{"formula": "americium tin sulfide Am2SnS5", "sg": "Pbam", "xc": "DFT (r2SCAN)", "Am atomic magnetic moment μ(Am) [Bohr magnetons]": 5.99}
{"formula": "alpha-stannous oxide", "case": "N_O-H_i pair", "xc": "hybrid DFT (HSE06)", "binding energy of the complex (energy released on pairing) for N_O′ + H_i• -> (N_O–H_i)× [eV]": 0.76}
{"formula": "In4BAs4Sb", "sg": "R3m", "xc": "DFT (r2SCAN)", "N(E) within ~0.2 eV of E_F [states/eV per atom]": 0.027}
{"formula": "magnesium copper phosphide MgCuP", "sg": "P-62m", "xc": "DFT (r2SCAN)", "Cu 3d projected DOS at the Fermi level (states/eV per Cu atom)": 0.003, "P 3p projected DOS at the Fermi level (states/eV per P atom)": 0.004}
{"formula": "cesium rubidium technetium fluoride CsRbTcF6", "sg": "P-31c", "xc": "DFT (r2SCAN)", "T_CW [K]": -0.31}
{"formula": "barium strontium bismuth selenide Ba3SrBi6Se13", "sg": "P21/m", "xc": "r2SCAN+rVV10", "avg. Bader charge (Ba) [e]": 1.46, "avg. Bader charge (Sr) [e]": 1.50, "avg. Bader charge (Bi) [e]": 1.13, "avg. Bader charge (Se) [e]": -0.98}
{"formula": "perovskite YGaO3", "sg": "Pnma", "xc": "DFT (r2SCAN)", "vibrational frequency with the highest IR intensity [1/cm]": 319, "infrared intensity I_IR of the strongest IR-active phonon [km/mol]": 716, "infrared intensity sum [km/mol]": 4087, "wavenumber of the highest-lying longitudinal polar phonon [1/cm]": 666}
{"formula": "barium lanthanum gold sulfide BaLaAuS3", "sg": "Cmcm", "case": "free carriers (electrons)", "xc": "r2SCAN+SOC", "(S²σ/τ)_max at T = 300 K subject to abs(S) ≥ 100 μV/K [×10¹⁰ W/(m K² s)]": 7.4}
{"formula": "potassium zinc arsenide KZnAs", "sg": "P63/mmc", "xc": "r2SCAN+rVV10 and r2SCAN", "average ħω_LO [meV]": 23}
{"formula": "weberite-type Y3TaO7", "sg": "C2221", "case": "V_O, Wyckoff 8c, x = 0.18, y = 0.37, z = 0.54", "xc": "r2SCAN with HSE06 band edges", "remark": "further charges may be stable", "zero-phonon line (ZPL) for hole capture at q = -1 [eV]": 3.96, "relaxation energy for hole capture in charge state -1 [eV]": 0.73, "average phonon energy ⟨ħω⟩ for hole trapping at a defect of charge -1 [meV]": 61, "classical barrier ΔE_b for non-radiative hole capture in the -1 charge state [eV]": 3.56, "PL band maximum ħω_max for radiative capture of a VBM hole in charge state -1 [eV]": 3.23, "emission linewidth at 300 K for hole capture by the -1 charge state [eV]": 0.55}
{"formula": "Pt (001)/Si3N4 (10−10) (β-silicon nitride structure) interface", "xc": "r2SCAN+rVV10 with HSE06 band edges", "E_c − E_F at the interface [eV]": 3.92}
{"formula": "magnesium hafnium oxide MgHf2O5", "sg": "Cmcm", "case": "Hf_Mg", "xc": "hybrid DFT (HSE06)", "remark": "further charges may be stable", "(4−/2−) defect level above the top of the valence band [eV]": 6.42, "(4−/2−) defect level below the bottom of the conduction band [eV]": 0.03}
{"formula": "monoclinic SiAs", "sg": "C2/m", "xc": "hybrid DFT (HSE06)", "calculated direct band gap [eV]": 1.64, "calculated band-gap energy (incl. SOC) [eV]": 1.52, "observed": "band gap 1.45 eV (powder, diffuse reflectance)"}
{"formula": "CdHg4Se3Te2", "sg": "Imm2", "case": "+0.8% biaxial strain in the (001) plane", "xc": "DFT (PBEsol)", "remark": "without LO-TO splitting", "highest phonon wavenumber at q = 0 (without LO–TO splitting) [1/cm]": 168}
{"formula": "barium platinum gold antimonide BaPtAuSb2", "sg": "P21/m", "xc": "r2SCAN+rVV10", "Ba 5d projected DOS at the Fermi level (states/eV per Ba atom)": 0.41, "Pt 5d projected DOS at the Fermi level (states/eV per Pt atom)": 0.47, "Au 5d projected DOS at the Fermi level (states/eV per Au atom)": 0.10, "Sb 5s projected DOS at the Fermi level (states/eV per Sb atom)": 0.059, "Sb 5p projected DOS at the Fermi level (states/eV per Sb atom)": 0.51}
{"formula": "HfMoMn4", "sg": "F-43m", "xc": "DFT (r2SCAN)", "largest on-site spin moment (sphere-integrated) [Bohr magnetons]": 3.11, "stabilization energy of the best altermagnetic state over the best competing magnetic state [meV per magnetic atom]": -53}